First-principles data

Experimentally, V2O3 (R-3c) has a = 4.99, c = 13.98 Å (karelianite). Calculations on rhombohedral vanadium sesquioxide with PBEsol yield a lattice constant a of 4.775 Å and a lattice constant c of 14.233 Å. Calculations on Ta-site Rh (Rh_Ta) in orthorhombic lanthanum tantalate (site fraction 1/4) with PBEsol yield a lattice constant a of 3.906 Å, a lattice constant b of 14.54 Å, a lattice constant c of 5.554 Å, a mean distance from the doped site to its 6 nearest neighbours of 1.957 Å and a change in volume per atom of -2.661 %. Calculations on Lu3YO [Pm-3m] (at 0.5 GPa) with PBEsol yield a lattice constant a of 4.752 Å, a density of 9.744 g/cm³, a mean distance to the nearest neighbour of 2.573 Å and a mean distance from the Lu site to its 2 nearest neighbours of 2.376 Å. With r2SCAN, we obtain for GaIn7Sb5As3 [P3m1] (under 4 GPa) a lattice constant a of 4.363 Å, a lattice constant c of 28.91 Å, a density of 5.946 g/cm³, a mean distance to the nearest neighbour of 2.653 Å, a shortest distance from Ga to its first shell of neighbours of 2.595 Å and a longest distance from Ga to its first shell of neighbours of 2.615 Å. In experiments on CrSi2 (P6222), a = 4.431, c = 6.364 Å (single crystal, XRD) and the density is 4910 kg/m³ (C40). Calculations on hexagonal chromium disilicide with r2SCAN yield a lattice constant a of 4.366 Å, a lattice constant c of 6.317 Å, a density of 5.167 g/cm³ and a mean distance to the nearest neighbour of 2.453 Å. Calculations on phosphoric acid [P21/c] with rev-vdW-DF2 yield a lattice constant a of 5.782 Å, a lattice constant b of 4.785 Å, a lattice constant c of 11.536 Å and a cell angle β of 95.39 degrees. Calculations on Ga3Ta [Fmmm] with r2SCAN yield a lattice constant a of 5.359 Å, a lattice constant b of 5.358 Å, a lattice constant c of 8.671 Å, a density of 10.41 g/cm³, a mean distance to the nearest neighbour of 2.679 Å and a mean distance from Ga to its 12 nearest neighbours of 2.812 Å. With r2SCAN, we obtain for ScAlGe [P-62m] a lattice constant a of 6.875 Å, a lattice constant c of 3.917 Å, a density of 4.491 g/cm³ and a mean distance to the nearest neighbour of 2.618 Å. With r2SCAN, we obtain for Cd2Zn3SSe4 [C2] a lattice constant a of 12.92 Å, a lattice constant b of 5.811 Å and a lattice constant c of 9.100 Å. Calculations on Ni2CaBaSi2 [P4mm] with r2SCAN yield a lattice constant a of 4.016 Å, a lattice constant c of 8.675 Å, a density of 4.165 g/cm³, a mean distance to the nearest neighbour of 2.585 Å and a mean distance from Ba to its 8 nearest neighbours of 3.408 Å. Calculations on Si-site Sn (Sn_Si) in strontium orthosilicate [Fddd] (site fraction 1/6) with r2SCAN yield a lattice constant a of 6.489 Å, a lattice constant b of 10.32 Å, a lattice constant c of 12.98 Å, a mean distance from the doped site to its 4 nearest neighbours of 1.947 Å and a change in volume per atom of 2.742 %. With r2SCAN, we obtain for Cr substituting for Mn (next to 6 Co and 2 Mn) in Mn4Co3 [R-3] (1 in 16) (remark: doubtful) a lattice constant a of 10.83 Å, a lattice constant c of 4.973 Å, a mean distance from the doped site to its 8 nearest neighbours of 2.434 Å and a change in volume per atom of 0.567 %. Calculations on S-site Cl (Cl_S) (site 1 of 2) in Al2Ag2S3Te [C2] (site fraction 1/12) with r2SCAN yield a lattice constant a of 12.05 Å, a lattice constant b of 5.831 Å, a lattice constant c of 6.107 Å, a mean distance from the doped site to its 4 nearest neighbours of 3.021 Å and a change in volume per atom of 2.309 %. Calculations on Sn2Ag4S2Te3Se [P1] with PBEsol yield a lattice constant a of 7.000 Å, a lattice constant b of 7.391 Å, a lattice constant c of 7.484 Å, a density of 5.866 g/cm³ and a mean distance to the nearest neighbour of 2.558 Å. With r2SCAN, we obtain for Sc4GeSe3 [I4/mmm] a lattice constant a of 5.463 Å and a lattice constant c of 11.01 Å. Calculations on IrBaNaH6 [F-43m] with r2SCAN yield a lattice constant a of 7.784 Å. Experiment gives TiF2 (phase not stated) a density of 3.79 g/cm³ (powder, 298 K). With HSE06+D3, we obtain for titanium difluoride [R3m] a lattice constant a of 2.814 Å, a lattice constant c of 15.05 Å, a density of 4.144 g/cm³, a mean distance to the nearest neighbour of 2.067 Å and a mean distance from Ti to its 6 nearest neighbours of 2.067 Å. In the lab, Si (Cmcm) shows a = 3.815, b = 10.684, c = 12.628 Å (single crystal, 100 K, single-crystal X-ray diffraction, on the paper's own axes) and a density of 2.163 g/cm³ (Si24). With r2SCAN, we obtain for open-framework silicon (Si24) a lattice constant a of 3.829 Å, a lattice constant b of 10.71 Å, a lattice constant c of 12.68 Å, a density of 2.154 g/cm³ and a mean distance to the nearest neighbour of 2.341 Å. Calculations on ordered Ge0.8Si0.2C [R3m] with r2SCAN+rVV10 yield a lattice constant a of 3.023 Å, a lattice constant c of 47.55 Å, a density of 5.012 g/cm³ and a mean distance to the nearest neighbour of 1.883 Å. Measurements on TiCoSb (F-43m) find a = 5.883 Å (C1b half-Heusler, X-ray powder diffraction). Calculations on half-Heusler titanium cobalt antimonide with optB88-vdW yield a lattice constant a of 5.887 Å. With r2SCAN, we obtain for Ge-site Ga (Ga_Ge) (site 7 of 7) in ordered Ge3.5Si2.5C [R3m] (site fraction 1/21) a lattice constant a of 3.724 Å, a lattice constant c of 65.03 Å, a mean distance from the doped site to its nearest neighbour of 2.027 Å and a change in volume per atom of -0.307 %. Calculations on PtTiSe2Te2 [P3m1] with r2SCAN+D3(BJ) yield a lattice constant a of 3.780 Å, a lattice constant c of 11.92 Å, a density of 7.386 g/cm³, a mean distance to the nearest neighbour of 2.608 Å, a shortest distance from Ti to its first shell of neighbours of 2.562 Å and a longest distance from Ti to its first shell of neighbours of 2.803 Å. Calculations on Sr3Bi2Se6 [R-3m] (-2.4% uniaxial strain along [1-100]) with r2SCAN+D3(BJ) yield a lattice constant a of 4.227 Å, a lattice constant c of 61.94 Å, a density of 5.913 g/cm³, a mean distance to the nearest neighbour of 2.989 Å, a shortest distance from Se to its first shell of neighbours of 2.855 Å and a longest distance from Se to its first shell of neighbours of 3.125 Å. Calculations on Mo-site Lu (Lu_Mo) in scheelite-type calcium molybdate [I41/a] (site fraction 1/8) with PBEsol yield a lattice constant a of 5.242 Å, a lattice constant c of 11.29 Å, a mean distance from the doped site to its 4 nearest neighbours of 2.075 Å and a change in volume per atom of 1.285 %.